First-principles data

crystal	space group	case	measured	functional	remark	result
ScAgS$_{2}$	P-42$_{1}$m, No. 113	-	-	PET-OMAD-S (machine-learned potential)	-	entropy at 298.15 K 128.40 J/(mol K)
Cu$_{2}$Mg(PO$_{4}$)$_{2}$	P1, No. 1	-	-	r²SCAN	-	constant-volume heat capacity (Cv, 50 K) 29 J/(mol K); constant-volume heat capacity (Cv, 100 K) 83 J/(mol K); constant-volume heat capacity (Cv, 200 K) 165 J/(mol K); constant-volume heat capacity (Cv, 298 K) 214 J/(mol K); constant-volume heat capacity (Cv, 600 K) 282 J/(mol K); constant-volume heat capacity (Cv, 1000 K) 307 J/(mol K)
amorphous Si76La24 oxynitride with 48% N	-	-	-	r²SCAN+rVV10	a learned potential made the glass	vibrational entropy S$_{vib}$ at room temperature 1.80 k_B per atom; zero-point energy per atom 95.7 meV per atom
Ho9CSb5O4	P4/n	-	-	r²SCAN	4f levels left out	energy above hull (E$_{hull}$) 0.0 meV per atom; DOS at the Fermi level 0.08 per eV per atom; unenhanced Sommerfeld coefficient γ 3.4 mJ/(mol K²); density 8.36 g cm⁻³; ΔE$_{f}$ with SOC -2.183 eV per atom
La$_{2}$Pd$_{2}$Pt$_{6}$Sb	Amm2, No. 38	-	-	r²SCAN	-	energy above hull (E$_{hull}$) 22 meV per atom; cohesive energy per atom 5.65 eV per atom; DOS at the Fermi level 0.45 per eV per atom; unenhanced Sommerfeld coefficient γ 11.7 mJ/(mol K²); density 13.52 g cm⁻³; ΔE$_{f}$ with SOC -0.825 eV per atom
2H-niobium diselenide	P6$_{3}$/mmc, No. 194	-	Sommerfeld coefficient 20.49 mJ/(mol K²), band gap 0 eV (a metal, no gap)	r²SCAN+DMFT on the frontier bands at 600 K, paramagnetic	-	quasiparticle mass renormalisation factor from DMFT in the frontier-band subspace 1.1; electronic specific heat coefficient per formula unit (frontier-band DMFT) 7.7 mJ/(mol K²); paramagnetic gap from DMFT on the frontier bands 0.0 eV; single-axis long-lived local moment of the paramagnetic phase with the frontier bands treated in DMFT 0.3 μ_B
Ca5ZnGa2	I4/mcm	-	-	r²SCAN	-	energy above hull (E$_{hull}$) 29 meV per atom; cohesive energy per atom 2.54 eV per atom; DOS at the Fermi level 0.63 per eV per atom; unenhanced Sommerfeld coefficient γ 12.00 mJ/(mol K²); density 2.85 g cm⁻³
PdNiAgIn$_{2}$	P3m1, No. 156	at a pressure of 12 GPa	-	PBEsol+DMFT	-	electronic specific heat coefficient 6.270 mJ/(mol K²)
FeCuAl	P4/nmm, No. 129	-	-	r²SCAN	-	energy above hull (E$_{hull}$) 26 meV per atom; cohesive energy per atom 4.25 eV per atom; DOS at the Fermi level 0.45 per eV per atom; unenhanced Sommerfeld coefficient γ 3.18 mJ/(mol K²); density 6.57 g cm⁻³
Ti$_{4}$GeC$_{3}$ MAX phase	-	-	-	r²SCAN	-	constant-volume heat capacity (Cv, 50 K) 13.6 J/(mol K); constant-volume heat capacity (Cv, 100 K) 49.6 J/(mol K); constant-volume heat capacity (Cv, 200 K) 111.2 J/(mol K); constant-volume heat capacity (Cv, 298 K) 146.4 J/(mol K); constant-volume heat capacity (Cv, 600 K) 183.2 J/(mol K); constant-volume heat capacity (Cv, 1000 K) 193.6 J/(mol K)
SiCoGe	Pnma, No. 62	under uniaxial strain of +2% in the [010] direction	-	PBEsol+DMFT	-	electronic specific heat coefficient 5.697 mJ/(mol K²)
Ba$_{2}$RuZnO$_{6}$	Fm-3m, No. 225	under uniaxial strain of -1% in the [111] direction	-	PBEsol+DMFT	not the ground state	electronic specific heat coefficient 49.82 mJ/(mol K²)
Ba$_{4}$Co	Fdd2, No. 43	-	-	PBEsol+DMFT	-	electronic specific heat coefficient 17.035 mJ/(mol K²)
amorphous Ge6Te77S17	-	-	-	r²SCAN+rVV10	a learned potential made the glass; the alloy has partly unmixed	vibrational entropy S$_{vib}$ at room temperature 5.72 k_B per atom; zero-point energy per atom 21.5 meV per atom
D019 Zr$_{3}$Al	-	-	Zr3Al (Pm-3m): density 5.971 g/cm³ (X-ray density)	r²SCAN	-	energy above hull (E$_{hull}$) 9 meV per atom; cohesive energy per atom 5.47 eV per atom; DOS at the Fermi level 0.60 per eV per atom; unenhanced Sommerfeld coefficient γ 5.68 mJ/(mol K²); density 5.92 g cm⁻³
ScZr2Ni4Si4	Immm	-	-	r²SCAN	-	energy above hull (E$_{hull}$) 11 meV per atom; cohesive energy per atom 5.68 eV per atom; DOS at the Fermi level 0.57 per eV per atom; unenhanced Sommerfeld coefficient γ 14.6 mJ/(mol K²); density 6.11 g cm⁻³
Fe$_{3}$Pd$_{12}$Pt	P4/mmm, No. 123	-	-	r²SCAN	-	energy above hull (E$_{hull}$) 24 meV per atom; cohesive energy per atom 4.44 eV per atom; DOS at the Fermi level 0.75 per eV per atom; unenhanced Sommerfeld coefficient γ 28.2 mJ/(mol K²); density 11.7 g cm⁻³; ΔE$_{f}$ with SOC -0.128 eV per atom
Sc$_{3}$As$_{2}$	P4/m, No. 83	-	-	r²SCAN	-	energy above hull (E$_{hull}$) 45 meV per atom; cohesive energy per atom 4.84 eV per atom; DOS at the Fermi level 0.66 per eV per atom; unenhanced Sommerfeld coefficient γ 7.80 mJ/(mol K²); density 4.57 g cm⁻³
CaCuP$_{4}$O$_{12}$	C2/c, No. 15	-	-	r²SCAN	-	vibrational entropy at 50 K 23 J/(mol K); vibrational entropy at 100 K 79 J/(mol K); vibrational entropy at 200 K 194 J/(mol K); vibrational entropy at 298 K 297 J/(mol K); vibrational entropy at 600 K 533 J/(mol K); vibrational entropy at 1000 K 738 J/(mol K)
Na$_{2}$CaUTe$_{4}$	P2/m, No. 10	-	-	r²SCAN+rVV10	-	energy above hull (E$_{hull}$) 10 meV per atom; cohesive energy per atom 3.88 eV per atom; DOS at the Fermi level 0.27 per eV per atom; unenhanced Sommerfeld coefficient γ 5.12 mJ/(mol K²); density 5.43 g cm⁻³; ΔE$_{f}$ with SOC -1.312 eV per atom
CaLa$_{2}$P	R-3m, No. 166	-	-	r²SCAN+rVV10	-	energy above hull (E$_{hull}$) 61 meV per atom; cohesive energy per atom 4.41 eV per atom; DOS at the Fermi level 0.39 per eV per atom; unenhanced Sommerfeld coefficient γ 3.72 mJ/(mol K²); density 3.99 g cm⁻³
AgNiPuO6	P-31c	-	-	r²SCAN+U	-	energy above hull (E$_{hull}$) 220 meV per atom; DOS at the Fermi level 0.13 per eV per atom; unenhanced Sommerfeld coefficient γ 2.79 mJ/(mol K²); density 7.76 g cm⁻³; DOS(E$_{F}$) (with SOC) 0.17 per eV per atom
GeSbTe3	R3m	-	-	r²SCAN+rVV10	-	energy above hull (E$_{hull}$) 44 meV per atom; cohesive energy per atom 2.94 eV per atom; DOS at the Fermi level 0.52 per eV per atom; unenhanced Sommerfeld coefficient γ 6.10 mJ/(mol K²); density 6.37 g cm⁻³; ΔE$_{f}$ with SOC -0.059 eV per atom
Sc2Rh5ZnSi2	P4/mbm	-	-	r²SCAN	-	energy above hull (E$_{hull}$) 0.0 meV per atom; cohesive energy per atom 5.59 eV per atom; DOS at the Fermi level 0.18 per eV per atom; unenhanced Sommerfeld coefficient γ 4.2 mJ/(mol K²); density 8.11 g cm⁻³
β-silver selenide (Ag2Se)	-	-	linear thermal expansion coefficient 35.4 10⁻⁶/K (α, orthorhombic, 298 K), heat capacity 81.76 J/(mol K) (298 K), standard entropy 150 J/(mol K) (298.15 K, EMF of solid-state galvanic cells)	PET-OMAD-S (machine-learned potential)	-	frequency of the lowest Γ-point optical mode (negative values denote imaginary frequencies) 30.41 cm^-1; isotropically averaged linear thermal expansion coefficient (TEC) at room temperature 23.59 10⁻⁶/K; heat-capacity-weighted average of the mode Grüneisen parameters at room temperature 2.405; C$_{p}$(300 K) 76.86 J/(mol K); entropy at 298.15 K 142.65 J/(mol K)
BeCu2SnS4	I-42m	-	-	GGA-PBEsol	-	frequency of the lowest Γ-point optical mode (negative values denote imaginary frequencies) 79.66 cm^-1; isotropically averaged linear thermal expansion coefficient (TEC) at room temperature 7.460 10⁻⁶/K; heat-capacity-weighted average of the mode Grüneisen parameters at room temperature 0.937; C$_{p}$(300 K) 175.20 J/(mol K); entropy at 298.15 K 224.16 J/(mol K)
Ag$_{3}$Al$_{4}$	R-3m, No. 166	-	-	r²SCAN	-	energy above hull (E$_{hull}$) 14 meV per atom; cohesive energy per atom 3.30 eV per atom; DOS at the Fermi level 0.29 per eV per atom; unenhanced Sommerfeld coefficient γ 4.83 mJ/(mol K²); density 6.22 g cm⁻³
Ba$_{3}$SiO	P6$_{3}$/m, No. 176	-	-	a learned potential, harmonic, at constant volume, without any electrons' part, on a structure that the potential relaxed and DFT didn't	-	harmonic heat capacity at 298 K by a learned potential 119.0 J/(mol K)
Ti2S	P63/mmc	-	-	PBEsol+DMFT	-	electronic specific heat coefficient 5.367 mJ/(mol K²)
RaCuS$_{3}$	P2$_{1}$, No. 4	-	-	r²SCAN+rVV10	-	energy above hull (E$_{hull}$) 77 meV per atom; cohesive energy per atom 4.03 eV per atom; DOS at the Fermi level 0.58 per eV per atom; unenhanced Sommerfeld coefficient γ 6.90 mJ/(mol K²); density 5.06 g cm⁻³; ΔE$_{f}$ with SOC -1.026 eV per atom
NiRu$_{3}$Co$_{4}$	C222, No. 21	-	-	PBEsol+DMFT	-	electronic specific heat coefficient 63.392 mJ/(mol K²)
WC-type vanadium nitride (VN)	-	-	VN (rock salt, Fm-3m): heat capacity 38 J/(mol K)	r²SCAN, harmonic, at constant volume	-	constant-volume heat capacity at 298 K (r2SCAN, harmonic approximation) 32.4 J/(mol K)